Calculated properties

| Formula | Space group | System | Theory | Remark | Result | measured |
|---|---|---|---|---|---|---|
| CaLaPd2P2 | P-3m1 | - | r2SCAN meta-GGA | - | interband ε2 (0.5 eV) 19; interband ε2 (0.75 eV) 14; interband ε2 (1 eV) 12; interband ε2 (1.25 eV) 7.9; interband ε2 (1.5 eV) 12; interband ε2 (2 eV) 9.5 | - |
| MgGe2O5 | P-1 | point defect v_Mg, growth conditions giving the lowest defect formation energy | r2SCAN with HSE06 band edges | - | formation energy with Fermi level at valence band top (charge +2) 2.38 eV; formation energy with Fermi level at valence band top (charge -1) 5.32 eV; formation energy with Fermi level at valence band top (charge -2) 7.39 eV | - |
| Ba2Ca(BO3)2 | C2/m | T = 300 K | r2SCAN meta-GGA | - | median free path (heat carriers) 18 nm; median speed (heat carriers) 2.5 km/s; median lifetime (heat carriers) 6.4 ps | - |
| LaPd6Pb | P4/mmm | - | DFT (PBEsol) | - | lowest optical phonon at the zone centre (negative if imaginary) 77.87 cm⁻¹ | - |
| VO2 (vanadium dioxide) | Pmma | point defect Va_V⁰, vanadium-rich environment, lattice site 2f at (x, y, z) = (0.25, 0.5, 0.73) | r2SCAN+U | - | change of net moment -5 μB | - |
| ZrCuAu | I4mm | - | r2SCAN meta-GGA | - | permittivity at 633 nm (ε1) 3.9; permittivity at 633 nm (ε2) 25 | - |
| RaHCl | P4/nmm | - | r2SCAN+rVV10 shifted to the HSE06 gap | - | refractive index at long wavelengths 1.84; electronic permittivity 3.38; refractive index at 589 nm 1.87; birefringence at long wavelengths 0.006; birefringence at 589 nm 0.005; Abbe number 35 | - |
| MnFe4IrSi2 | P-4m2 | - | r2SCAN meta-GGA | - | electrons per atom (filled shells, Si 3p) 3.1; band centre from the Fermi level (filled shells, Si 3p) -4.93 eV | - |
| KZnBP2O8 | C2/c | - | r2SCAN meta-GGA | - | volume 13.0 Å³ per atom | volume 13.04 Å³/atom (diffraction) |
| Sr2TmTaO6 | P21/c | (001) surface, ending in O over 2 Sr, from the bulk band edges | HSE06 hybrid DFT | 4f levels left out | surface electron affinity -0.29 eV | - |
| ZnVO2 | R-3m | - | r2SCAN meta-GGA | - | formation energy -1.85 eV per atom | - |
| wurtzite cadmium selenide | - | hole carriers | HSE06 + spin-orbit coupling | - | Seebeck coefficient at 300 K (doping 1e+18 per cm³) 506 μV/K; Seebeck coefficient at 300 K (doping 1e+19 per cm³) 312 μV/K; Seebeck coefficient at 300 K (doping 1e+20 per cm³) 138 μV/K; Seebeck coefficient at 300 K (doping 1e+21 per cm³) 40 μV/K | - |